α-BiB3O6: theory against experiment

Thermal expansion at 300 K. Calculations give 13.62 10⁻⁶/K with r2SCAN and 15.41 10⁻⁶/K with PBEsol. In the lab it is 50.4 10⁻⁶/K (along b, 298.15 to 572.65 K, principal coefficient α2).

Heat capacity at 300 K. Calculations give 145 J/(K mol BiB3O6) with PBEsol and 142.8 J/(K mol BiB3O6) with r2SCAN. Measurements give 169 J/(mol K) (heat capacity, 323 K).

Volume. Calculations give 11.16 Å³/atom with SCAN, 11.59 Å³/atom with PBEsol, 10.8 Å³/atom with r2SCAN+rVV10, 10.98 Å³/atom with r2SCAN+D3, 11.27 Å³/atom with optB88-vdW, 10.51 Å³/atom with LDA, 11.31 Å³/atom with HSEsol, 12.42 Å³/atom with PBE, 11.64 Å³/atom with PET-OMAD-S (machine-learned potential), 11.37 Å³/atom with r2SCAN, 11.55 Å³/atom with r2SCAN, at 300 K with vibrations, 11.01 Å³/atom with HSE06+D3, 11.84 Å³/atom with HSE06 and 11.83 Å³/atom with PBE0. Experiment gives 11.13 Å³/atom (diffraction).

Bulk modulus. Calculations give 34.6 GPa with BEEF-vdW, Reuss's bound, as under hydrostatic pressure, 44.8 GPa with vdW-DF-cx, 20.9 GPa with rev-vdW-DF2, Reuss's bound, as under hydrostatic pressure, 52 GPa with r2SCAN, 56.4 GPa with LAK, 28.9 GPa with SCAN, Reuss's bound, as under hydrostatic pressure, 24.1 GPa with revTPSS, Reuss's bound, as under hydrostatic pressure, 55 GPa with HSE06+D3, 44.96 GPa with PBEsol, 48.6 GPa with rVV10, 52.5 GPa with HSE06, 48.3 GPa with LDA, 21 GPa with optB86b-vdW, Reuss's bound, as under hydrostatic pressure and 52.5 GPa with PBE0. Experiment gives 38 GPa (high-pressure powder XRD).

Density. Calculations give 4.93 g/cm³ with r2SCAN, 4.95 g/cm³ with r2SCANh, 5.08 g/cm³ with HSE06+D3, 4.95 g/cm³ with HSEsol, 4.512 g/cm³ with PBE, 4.97 g/cm³ with rev-vdW-DF2, 5.1 g/cm³ with r2SCAN+D3, 5.05 g/cm³ with optB86b-vdW, 4.834 g/cm³ with PBEsol, 4.72 g/cm³ with HSE06 and 5.09 g/cm³ with r2SCAN+D4. In the lab it is 5.033 g/cm³ (α, single crystal) and 4.9 g/cm³.

Band gap. Calculations give 5.29 eV with HSE06, 5.28 eV with HSE06@PBE, 5.28 eV with mBJ, 5.82 eV with GW (G₀W₀@PBEsol), 6.49 eV with DD-RSH-CAM with spin-orbit coupling, 3.89 eV with r2SCAN+rVV10, corrected for spin-orbit coupling, 3.96 eV with PBE, 5.99 eV with PBE0, 3.74 eV with optB88-vdW, 4.42 eV with r2SCAN, 3.74 eV with rev-vdW-DF2, 3.87 eV with PBEsol, 3.72 eV with LDA and 5.78 eV with GW (G₀W₀@PBE). Measurements give 4.55 eV (single crystal).